Computed values

neodymium disulfide (NdS2) (space group P2_1/c), at 300 K by r2SCAN => lattice contribution to the thermal conductivity along a within one grain of size 100 nm 2.0 W/(m K), lattice thermal conductivity along the b axis within a single 100 nm grain 2.5 W/(m K), intragrain lattice thermal conductivity along c for a grain size of 100 nm 2.2 W/(m K)
FrNaHgS2 (space group I-4m2) by TPSS => volume 29.5 Å³/atom
Zr6C3O2 (space group C2/m) by r2SCAN (remark: metallic, and in good metals electrons carry most of the heat) => κel at room temperature from the Wiedemann–Franz relation 24 W/(m K), Pugh's ductility index (B/G) 1.64, longitudinal wave velocity 7.18 km s⁻¹, shear sound velocity 4.16 km s⁻¹, average acoustic velocity 4.62 km s⁻¹, Debye temperature (ΘD) 574 K, κL,min 1.5 W/(m K)
MnSbTe2I (space group C2/m) by r2SCAN+rVV10 => per-atom electron population of the occupied Mn(3d) states 5.4, occupied Mn 3d band center relative to the valence band maximum -3.18 eV, per-atom electron population of the occupied Sb(5s) states 1.9, occupied Sb 5s band center relative to the valence band maximum -8.83 eV, per-atom electron population of the occupied Sb(5p) states 2.7, per-atom electron population of the occupied Te(5s) states 1.9
α-PbO2-type magnesium fluoride, Mg self-interstitial by DD-RSH-CAM (remark: further charges may be stable) => (+2/+1) thermodynamic transition level above the valence band edge 11.67 eV, (+2/+1) thermodynamic transition level below the conduction band edge 2.69 eV
vasilite (Pd16S7), at 300 K by r2SCAN => heat-carrier mean free path (median) 8.6 nm, median vg (heat carriers) 1.7 km s⁻¹, median heat-carrier lifetime 4.3 ps
TiC (100)/rhombohedral InSe (0001) interface by r2SCAN+rVV10 => minimum atom–atom distance between film and substrate 3.15 Å, interface dipole potential 0.00 eV
W3NbRh2 (space group Fmm2) by WC => density of states N(E) averaged over approximately EF ± 0.2 eV 1.023 states/eV per atom
Lu2Sc2C3 (space group I2_13), (100) slab by r2SCAN => surface energy σ 1.80 J m⁻²
titanium monoselenide (TiSe) (space group P-6m2) by r2SCAN => formation energy -1.28 eV/atom; vs experimental value: TiSe (phase not stated): formation enthalpy = -222 kJ/mol, or -1.15 eV/atom (298.15 K, provisional value, uncertainty 42 kJ/mol, phase homogeneity range uncertain, calorimetry)
HgPb26 (space group Fm-3m) by r2SCAN => volume 30.9 Å³/atom
barium metaniobate (BaNb2O6) (space group Pmma), +1.6% biaxial strain in the (010) plane by PET-MAD-S 1.6+D3(BJ) (machine-learned potential) => volume 14.3 Å³/atom; vs experimental value: unstrained BaNb2O6 (P21/c): volume = 13.86 Å³/atom (diffraction)
LaRuC2 (space group Amm2) by r2SCAN => width of the energy range where the principal components of Re ε differ in sign 0.43 eV, average interband contribution to Im(ε) in the 800–2500 nm range 12
BaMgTe2O7 (space group Ama2) by r2SCAN (remark: signs depend on the cell's orientation) => r23^ion 1.13 pm/V, r13^ion 1.12 pm/V, r33^ion 2.99 pm/V, r51^ion 0.56 pm/V, r42^ion 0.18 pm/V
F-43m AlSb(110) on I-42d CuInTe2(110), fit 2 by r2SCAN+rVV10 with HSE06 band edges (remark: this method missed its lab check) => valence band discontinuity ΔEv (positive if higher in AlSb) -0.05 eV, conduction band discontinuity ΔEc (positive if higher in AlSb) 0.67 eV
CaMg7Si8O24 (space group P1) by r2SCAN => DOS effective mass md* of the conduction band 0.45 mₑ, effective conduction band density of states (300 K) 7.6e+18 per cm³, gap to the next-higher conduction band 1.68 eV, hole mass 9.9 mₑ, effective hole mass for density of states calculations 7.5 mₑ, effective density of states at the valence band edge at room temperature 5.1e+20 per cm³
ordered Mg0.25Hg0.25Zn0.5Se (space group I-42m), hole self-trapping by r2SCAN+rVV10 (remark: no self-trapped carrier was found) => trapping energy 0.00 eV
BaSr3F8 (space group Pm-3m) by HSE06 => computed band gap 8.62 eV
Ca4Bi2O (001) grown on YTaO4 (11-1) by r2SCAN+rVV10 with HSE06 band edges => valence band discontinuity ΔEv (positive if higher in Ca4Bi2O) 4.78 eV, conduction band discontinuity ΔEc (positive if higher in Ca4Bi2O) 0.07 eV
Ag4Ni2F9 (space group C2/c) by HSE06 => computed band gap in one spin channel 3.55 eV
KBaPS4 (space group Pnma) by r2SCAN+rVV10 => minimum P–S interatomic distance 2.04 Å, minimum Ba–S interatomic distance 3.12 Å, minimum K–S interatomic distance 3.39 Å
C14H8BrFe2NO6S2 (space group P-1) by r2SCAN+rVV10 => computed direct gap Eg^dir 1.93 eV
Pt2Sc2O7 (space group Fd-3m), at 600 K by r2SCAN => heat-carrier mean free path (median) 72 nm, median vg (heat carriers) 3.7 km s⁻¹, median heat-carrier lifetime 14 ps
Ta5Ge3 (space group I4/mcm) by PBEsol => volume 16.2 Å³/atom
AuSn5As4 (space group I4/mmm), (112) surface by r2SCAN => WF 4.60 eV
BaPtSnSi2 (space group I4mm) by r2SCAN+SOC => volume 22.2 Å³/atom
Sr2Zr3O8 (space group C2/m), interstitial O by r2SCAN with HSE06 band edges (remark: further charges may be stable) => (+3/+2) thermodynamic transition level below the conduction band edge 5.16 eV, (+2/+1) thermodynamic transition level above the valence band edge 0.80 eV, (+2/+1) thermodynamic transition level below the conduction band edge 4.70 eV, (+1/0) thermodynamic transition level above the valence band edge 1.01 eV, (+1/0) thermodynamic transition level below the conduction band edge 4.50 eV
LiFe2Ni3Sb3 (space group Imm2) by r2SCAN => bulk modulus B 112 GPa
KPt2S3 (space group R-3m) by r2SCAN => Pugh's ductility index (B/G) 2.12, longitudinal wave velocity 3.10 km s⁻¹, shear sound velocity 1.67 km s⁻¹, average acoustic velocity 1.86 km s⁻¹, Debye temperature (ΘD) 194 K, κL,min 0.44 W/(m K)
Ba2AgTe4 (space group P-4m2) by r2SCAN+rVV10 => Ag 4d projected DOS at the Fermi level (states/eV per Ag atom) 0.20, Ba 5d projected DOS at the Fermi level (states/eV per Ba atom) 0.088, Te 5s projected DOS at the Fermi level (states/eV per Te atom) 0.013, Te 5p projected DOS at the Fermi level (states/eV per Te atom) 0.58
Mg6ZnSn (space group Amm2) by r2SCAN => density of states N(E) averaged over approximately EF ± 0.2 eV 0.349 states/eV per atom
F-43m SiGe(110) on P6322 CaTa4O11(11-20) by r2SCAN+rVV10 with HSE06 band edges => valence band discontinuity ΔEv (positive if higher in SiGe) 3.40 eV, conduction band discontinuity ΔEc (positive if higher in SiGe) -0.54 eV